When the (11-20) surface of Mn2Rh3Sb (P-3m1) (8.7 Å film) is calculated with PBEsol+DMFT, the computed energy band gap is 0.00 eV.

We ran r2SCAN on the (101) surface of MgZrNb2O8 (P2) and found that its surface energy γ is 1.70 J/m^2.

When zircon-type lutetium orthovanadate (I4₁/amd) is calculated with HSE06, the computed direct band gap is 4.59 eV, the density ρ is 6.26 g/cm^3 and the ΔE vs. competing phases is -192 meV/atom. When it is measured, the band gap is 3.79 eV (normal-incidence reflectance maximum) and the density is 6.266 g/cm³ (zircon-type, single crystal, 296 K, X-ray density, single-crystal X-ray diffraction).

When Heusler Co2FeIn (Fm-3m) is calculated with r2SCAN, the μ_0M_s is 1.22 T and the spin polarisation at the Fermi level is -44 %.

We ran r2SCAN+rVV10 on Cd₂Hg₂Te₅Zn (I4̄m2) and found that its K/G is 2.97, its longitudinal wave speed c_L is 3.12 km s⁻¹, its v_t is 1.50 km s⁻¹, its average sound velocity is 1.69 km s⁻¹, its Debye temperature is 156 K and its theoretical minimum κ_L is 0.33 W/(m·K).

When Na₂O₇TeU (Ama2) is calculated with r2SCAN, the F_vib(50 K) is 62 meV/atom, the F_vib(100 K) is 60 meV/atom, the F_vib(200 K) is 49 meV/atom, the F_vib(298 K) is 30 meV/atom, the F_vib(600 K) is -65 meV/atom and the F_vib(1000 K) is -247 meV/atom.

We ran r2SCAN on F₆Li₂Rb₃ (Fmmm) and found that its mean-field ordering temperature is 255 K, its Weiss constant θ is 255 K and its magnon band width is 1040 meV.

We ran r2SCAN+rVV10 and r2SCAN on Cd2Sn2AsP3 (C2) (remark: signs depend on the cell's orientation) and found that its piezoelectric coefficient e14 is 0.01 C m⁻², its piezoelectric coefficient e16 is 0.05 C m⁻², its piezoelectric coefficient e21 is 0.07 C m⁻², its piezoelectric coefficient e22 is 0.01 C m⁻², its piezoelectric coefficient e23 is -0.12 C m⁻² and its piezoelectric coefficient e25 is -0.05 C m⁻².

When the F 1s core level of CoTiF6 (R-3) is calculated with r2SCAN+U, the binding energy below the valence band edge is 683.13 eV.

When MgO₆WZn₂ (R3) is calculated with r2SCAN, the dimensionless Fröhlich coupling strength for electrons is 3.34, the E_b (electron polaron) is 240 meV, the polaron effective mass m*_p (electron) is 3.7 m₀ and the mean polar LO phonon energy is 69 meV.

We ran r2SCAN+D4 on hcp lutetium and found that its G (polycrystalline average) is 36.8 GPa, its polycrystalline elastic modulus E is 88.2 GPa, its effective isotropic Poisson ratio is 0.199, its elastic stiffness constant C11 is 100 GPa, its elastic stiffness constant C12 is 33.9 GPa and its elastic stiffness constant C13 is 17.1 GPa. In the lab, it shows a shear modulus of 27.2 GPa (hcp, 300 K), a Young's modulus of 68.6 GPa (hcp, 298 K), a Poisson's ratio of 0.261 (hcp, 300 K), a C11 of 86.2 GPa (295 K, measured values compiled by Hearmon), a C12 of 32 GPa (single crystal, ultrasonic) and a C13 of 28 GPa (single crystal, ultrasonic).

We ran r2SCAN+rVV10 on Br₂ClILi₄ (Pmn2₁) and found that its ΔH_f is -1.72 eV atom⁻¹.

We ran r2SCAN+rVV10 on RbAc2CuS4 (Cmcm) and found that its 4p orbital population per Rb atom (occupied states) is 6.0, its band center ε_4p − E_VBM of occupied Rb states is -10.61 eV, its 3d orbital population per Cu atom (occupied states) is 9.8, its band center ε_3d − E_VBM of occupied Cu states is -1.28 eV, its 6d orbital population per Ac atom (occupied states) is 1.8 and its 5f orbital population per Ac atom (occupied states) is 0.5.

We ran HSE06 on Cd₄S₃Se (Pmc2₁) and found that its computed energy band gap is 2.03 eV.

We ran r2SCAN+rVV10 shifted to the HSE06 gap on C2H12Cl6N6Sn (C2/c) and found that its RI (λ = 589 nm, ⊥ ab plane) is 1.63, its refractive index at 589 nm for light polarized along b is 1.74 and its index of refraction for a-polarized light (589 nm) is 1.74.

We ran r2SCAN on As₂Pd₇Sc (I4/mmm) and found that its absorptive part of the interband relative permittivity at 3 eV is 11 and its absorptive part of the interband relative permittivity at 5 eV is 7.4.